{"compound": "TiFe4Al3", "space_group": "P4/mmm", "method": "r2SCAN meta-GGA", "plasma frequency [eV]": 2.59, "rms Fermi velocity [×10⁵ m/s]": 2.75, "resistivity times mean free path [×10⁻¹⁶ Ω m²]": 21.9, "lowest plasma frequency [eV]": 2.50, "highest plasma frequency [eV]": 2.64, "resistivity times mean free path along best axis [×10⁻¹⁶ Ω m²]": 20.6}
{"compound": "Be2CdZnSe4", "space_group": "P3m1", "method": "r²SCAN+D3(BJ)-ATM", "hole mass (harmonic mean over directions) [m_e]": 0.472}
{"compound": "β-HfB2O5", "system": "temperature: 300", "method": "HSE06 hybrid DFT", "lattice thermal conductivity in its best direction at 300 K by the Boltzmann equation in HSE06 [W/(m K)]": 15.68, "mean lattice thermal conductivity with one isotope of each element at 300 K by the Boltzmann equation in HSE06 [W/(m K)]": 13.15, "share of the heat-carrying phonons' scattering that is by four-phonon collisions at 300 K by the Boltzmann equation in HSE06 [%]": 2.0, "free path beyond which half of the heat is carried at 300 K by the Boltzmann equation in HSE06 [nm]": 126.6, "lattice thermal conductivity along a at 300 K by the Boltzmann equation in HSE06 [W/(m K)]": 13.78, "lattice thermal conductivity along b at 300 K by the Boltzmann equation in HSE06 [W/(m K)]": 11.80}
{"compound": "Eu2ZnGe2OS6", "space_group": "P-421m", "method": "r2SCAN meta-GGA", "lattice constant a [Å]": 9.369, "lattice constant c [Å]": 6.147, "measured": "a = 9.397, c = 6.159 Å (powder XRD)"}
{"compound": "Ag2SeO3 (silver selenite)", "space_group": "P21/c, #14", "system": "holes", "method": "HSE06 + SOC", "Seebeck coefficient at 900 K (doping 1e+18 per cm³) [μV/K]": 843, "Seebeck coefficient at 900 K (doping 1e+19 per cm³) [μV/K]": 644, "Seebeck coefficient at 900 K (doping 1e+20 per cm³) [μV/K]": 446, "Seebeck coefficient at 900 K (doping 1e+21 per cm³) [μV/K]": 249}
{"compound": "Y3Se2S2", "space_group": "C2/m, #12", "method": "r2SCAN meta-GGA", "phonon-limited resistivity at 300 K along the best direction [μΩ cm]": 27.19}
{"compound": "CdZn4Te4S", "space_group": "Imm2, #44", "method": "a fit to the RPA's screening (on r²SCAN's bands)", "inverse range of the screening [Å⁻¹]": 1.18}
{"compound": "Ca5Al2Bi6", "space_group": "Pbam", "method": "r²SCAN+rVV10", "density [g/cm³]": 6.31, "energy above competing phases [meV/atom]": -7, "cohesive energy [eV/atom]": 3.36, "states at Fermi level [per eV per atom]": 0.18}
{"compound": "I4/mmm Pt2Si(100) on F-43m CdSe(100)", "method": "r²SCAN+rVV10", "shortest distance across [Å]": 2.44, "interface dipole [eV]": -0.73}
{"compound": "Ta7NbC8", "space_group": "P2/m", "method": "AM05", "density of states within about 0.4 eV of the Fermi level [states/eV per atom]": 0.313}
{"compound": "Ag (elemental silver)", "space_group": "Fm-3m, #225", "method": "AM05", "volume [Å³ per atom]": 16.7, "measured": "volume 17.05 Å³/atom (293 K, diffraction)"}
{"compound": "Al4NP2Bi", "space_group": "P-4m2, #115", "method": "r2SCAN meta-GGA", "density of states within about 0.2 eV of the Fermi level [states/eV per atom]": 0.072}
{"compound": "Ba5Mg", "space_group": "Cmmm", "method": "r2SCAN meta-GGA", "energy above hull [meV/atom]": 67, "cohesive energy [eV/atom]": 1.94, "density [g/cm³]": 3.54}
{"compound": "ordered In0.75Ga0.25Se", "space_group": "P3m1, #156", "system": "-2.4% axial strain in the [11-20] direction", "method": "r²SCAN+D3(BJ)", "mean electron effective mass [electron masses]": 0.13}
{"compound": "Hg2ZnS3", "space_group": "Cmc21", "system": "holes", "method": "HSE06 + SOC", "highest power factor over relaxation time (with a coefficient of at least 100 microvolt per K, 300 K) [×10¹⁰ W/(m K² s)]": 7.6}
{"compound": "Hf4Rh7Ge6", "space_group": "Im-3m, #229", "method": "r2SCAN meta-GGA", "unscreened plasma energy of free electrons [eV]": 2.11, "lowest plasmon [eV]": 20.52, "sunlight absorbed by an opaque piece [%]": 47, "daylight through a 10 nm film [%]": 17, "mean interband ε2 from 800 to 2500 nm": 19}
{"compound": "Y2O2(CN2) (yttrium dioxymonocyanamide)", "space_group": "Immm, #71", "method": "HSE06 hybrid DFT", "calculated least direct gap [eV]": 4.97}
{"compound": "PtTe2 on HfNI", "method": "r²SCAN+rVV10 with HSE06 band edges", "electron barrier from the lower sheet into the upper [eV]": 0.00862}
{"compound": "ScTiSnN", "space_group": "P-6m2, #187", "method": "BEEF-vdW", "density of states within about 0.2 eV of the Fermi level [states/eV per atom]": 0.539}
{"compound": "CsYFe2Cl8", "space_group": "P-1, #2", "method": "r²SCAN+U+rVV10", "volume [Å³ per atom]": 27.5}
{"compound": "K2Pb2US6", "space_group": "C2/m, #12", "method": "r²SCAN+rVV10 shifted to the HSE06 gap", "refractive index at 589 nm (perpendicular to the ab plane)": 2.35, "refractive index at 589 nm (along a)": 2.89, "refractive index at 589 nm (along b)": 2.90}
{"compound": "collinsite (Ca2Mg(PO4)2·2H2O)", "method": "GW (G0W0 from r²SCAN)", "calculated least direct gap [eV]": 9.15, "quasiparticle weight at valence top": 0.81, "quasiparticle weight at conduction bottom": 0.87}
{"compound": "Ag3BiSe4", "space_group": "I-42m", "system": "+1.2% biaxial strain in the (001) plane", "method": "vdW-DF-cx", "volume [Å³ per atom]": 28.1}
{"compound": "C28H34N4", "space_group": "P-1, #2", "method": "r²SCAN+rVV10", "hole mass (at 24° from [101]) [m_e]": 20, "hole mass (at 12° from [10−1]) [m_e]": 28}